First-principles data

Compound & Space group & System & Theory & Remark & Result & expt. \\
\hline
Y$_2$NbRh$_3$ & #166 & - & r2SCAN & - & bulk modulus B 148 GPa & - \\
MgZn$_3$Te$_4$ & #215 & - & DD-RSH-CAM & - & calculated minimum direct band gap 2.714 eV & MgZn3Te4 (alloy, F-43m): band gap 2.4 eV (UV-vis-NIR transmittance) \\
KAuZrTe2Se & P21/m & - & r²SCAN+rVV10 & - & nearest-neighbour bond length d(Au–Se) 2.59 angstrom; nearest-neighbour bond length d(Zr–Se) 2.71 angstrom; nearest-neighbour bond length d(Au–Te) 2.81 angstrom; nearest-neighbour bond length d(Zr–Te) 2.84 angstrom; nearest-neighbour bond length d(K–Se) 3.31 angstrom & - \\
NaScTi$_{15}$O$_{32}$(001) surface & #25 & - & r2SCAN & - & E$_{surf}$ 0.07 J/m² & - \\
LaV3O9 & C2221 & electrons & r²SCAN with spin–orbit coupling & The electrons are so heavy that they may hop rather than move in bands, which the calculation assumes & maximum power factor per unit relaxation time (PF/τ) at 300 K 4.7 ×10¹⁰ W/(m K² s); maximum power factor per unit relaxation time (PF/τ) at 600 K 5.2 ×10¹⁰ W/(m K² s); maximum power factor per unit relaxation time (PF/τ) at 900 K 5.2 ×10¹⁰ W/(m K² s) & - \\
Zr$_4$HfCrN$_6$ & #12 & - & r2SCAN & - & Hf-site bond length averaged over the 4 nearest neighbours 2.135 angstrom & - \\
K$_2$CuNbS$_4$ & #70 & - & r²SCAN+rVV10 & - & E(VB) − E(VB−1) 0.00 eV & - \\
YSc$_2$N$_3$ & #164 & - & HSE06 with spin–orbit coupling & - & number density of carriers of each sign without doping at 600 K 6.9e+15 cm^-3; number density of carriers of each sign without doping at 900 K 2.7e+17 cm^-3 & - \\
Y2ZrO5 & Pnma & - & r2SCAN & - & crystal density 5.25 g/cm^3; formation energy with respect to competing phases 41 meV/atom; cohesive energy (E$_{coh}$) 7.33 eV atom⁻¹ & - \\
LiBaPd$_2$Ge$_2$ & #164 & - & r2SCAN & - & partial DOS of Ba 5d states at E$_F$ per eV and Ba atom 0.64; partial DOS of Pd 4d states at E$_F$ per eV and Pd atom 0.24; partial DOS of Ge 4s states at E$_F$ per eV and Ge atom 0.037; partial DOS of Ge 4p states at E$_F$ per eV and Ge atom 0.56 & - \\
MgTa$_2$O$_6$ & #136 & $\mathrm{N_{O}}$, defect at 4f (0.31, 0.31, 0), synthesis conditions under which it forms most readily & r²SCAN with HSE06 band edges & further charges may be stable & defect formation energy ΔH$_D$,q (q = 0, E$_F$ = E$_V$) 2.49 eV; defect formation energy ΔH$_D$,q (q = -1, E$_F$ = E$_V$) 3.89 eV & - \\
AgCuSn & #38 & - & PBEsol & without LO-TO splitting & top zone-centre optical mode 178 cm-1 & - \\
Mg3Se2S & Cc & - & r2SCAN & - & net magnetic moment μ 0.00 μB per atom & - \\
Cu$_2$MgSiTeSe$_3$ & #8 & hole-type charge carriers & r²SCAN with spin–orbit coupling & The undoped crystal's own electrons and holes change the coefficient by 10 μV/K or more up to 10¹⁸ per cm³ at 900 K, and the second set's often at heavier doping and lower temperature too. Those values hang on the gap, and on giving electrons and holes the same relaxation time. r2SCAN usually makes a gap too narrow. HSE06 gives these bands a gap of 1.70 eV & maximum power factor divided by relaxation time at 300 K with a Seebeck coefficient magnitude of at least 100 μV/K 15 ×10¹⁰ W/(m K² s) & - \\
ZnCr$_4$AsS$_4$ & #156 & - & r2SCAN & - & crystal density 4.64 g/cm^3; formation energy with respect to competing phases 100 meV/atom; cohesive energy (E$_{coh}$) 3.73 eV atom⁻¹; DOS at the Fermi level 0.35 per eV per atom & - \\
monolayer PtTeS stacked on monolayer HfSe$_2$ & - & - & HSE06 with r²SCAN's spin-orbit shift & - & calculated bandgap of HfSe$_2$ 1.13 eV; calculated bandgap of PtTeS 1.23 eV & - \\
HgO & #154 & +3% biaxial strain parallel to (11$\bar{2}$0) & BLYP+D3(BJ) & without LO-TO splitting & top zone-centre optical mode 562 cm-1 & - \\
Cu2CdSiS2Te2 & C2 & +2% uniaxial strain along [001] & PBEsol & - & frequency of the lowest Γ-point optical mode (negative values denote imaginary frequencies) 48.76 cm-1 & - \\
Sc2TeS2 & Immm & electrons & HSE06 with spin–orbit coupling & - & maximum power factor divided by relaxation time at 300 K with a Seebeck coefficient magnitude of at least 100 μV/K 6.7 ×10¹⁰ W/(m K² s) & - \\
Cs$_2$Ba$_3$Cu$_2$Sb$_2$S$_{10}$ & #12 & - & r²SCAN+rVV10 & - & root-mean-square displacement of copper atoms along a at 298 K 0.158 angstrom; r.m.s. amplitude of vibration of copper parallel to the b axis at 298 K 0.125 angstrom; root-mean-square displacement of copper along the c axis at 298 K 0.134 angstrom; root-mean-square displacement of antimony atoms along a at 298 K 0.109 angstrom; r.m.s. amplitude of vibration of antimony parallel to the b axis at 298 K 0.109 angstrom; root-mean-square displacement of antimony along the c axis at 298 K 0.116 angstrom & - \\
Pb$_{12}$Ti$_{11}$RuO$_{35}$F & #42 & - & r2SCAN & - & crystal density 7.87 g/cm^3; formation energy with respect to competing phases 18 meV/atom; cohesive energy (E$_{coh}$) 5.64 eV atom⁻¹ & - \\
V$_2$O$_3$ & #1 & - & r²SCAN+U shifted to the HSE06 gap & - & calculated excess of the optical onset over the energy gap 0.03 eV; direct absorption onset at α = 10 μm⁻¹ 2.59 eV; absorption coefficient at 589 nm from direct transitions 0.00 per μm; ideal solar cell efficiency η (thickness L = 0.5 μm, direct absorption) 11.5 % & - \\
Ta$_4$BC & #10 & - & r2SCAN & - & ε′(633 nm) 7.0; imaginary part of the relative permittivity at 633 nm 20 & - \\
BeSO$_4$ & #82 & - & r2SCAN & - & bandgap pressure coefficient α$_P$ 80.7 meV/GPa; calculated volume deformation potential of the band gap a$_V$ -2.70 eV; calculated change in the smallest direct energy gap per unit volumetric strain -5.11 eV; hydrostatic bulk modulus 33.4 GPa & - \\
CrAs2 & C2/m & - & OFR2 & - & V/N 15.0 A^3/atom & - \\
K$_2$SrP$_2$O$_6$ & #12 & absolute temperature 300 K & r2SCAN & - & cubic anharmonic force as a percentage of the harmonic force at classical thermal displacements 15 & - \\
BaLa5Ga3 & Pnma & - & r2SCAN & - & formation energy per atom -0.44 eV atom⁻¹ & - \\
Au$_3$Cu$_2$ & #12 & - & EAM (force field) & - & bulk modulus B 214 GPa & - \\
AlSi$_3$C$_3$N & #156 & $\mathrm{B_{C}}$ & r²SCAN, against HSE06's band edges & - & dopant acceptor ionization energy E$_A$ − E$_V$ 0.84 eV; depth of the defect's deepest level from the nearer band edge 0.84 eV & - \\
BaPdInSn$_2$ & #107 & - & r2SCAN & - & barium 5p occupation number per atom 6.0; centroid of the occupied Ba 5p PDOS (E$_F$ = 0) -13.71 eV; palladium 4d occupation number per atom 9.4; centroid of the occupied Pd 4d PDOS (E$_F$ = 0) -3.21 eV; indium 5s occupation number per atom 1.4; centroid of the occupied In 5s PDOS (E$_F$ = 0) -5.18 eV & - \\
Na$_2$ZrS$_3$ & #12 & - & HSE06 & - & calculated E$_g$^dir 2.85 eV; calculated E$_g$ (with SOC) 2.68 eV & - \\
Li$_2$Sr$_5$Ca$_{10}$Si$_4$S$_{18}$ & #156 & - & HSE06 & - & calculated E$_g$^dir 1.54 eV; calculated E$_g$ (with SOC) 1.52 eV & - \\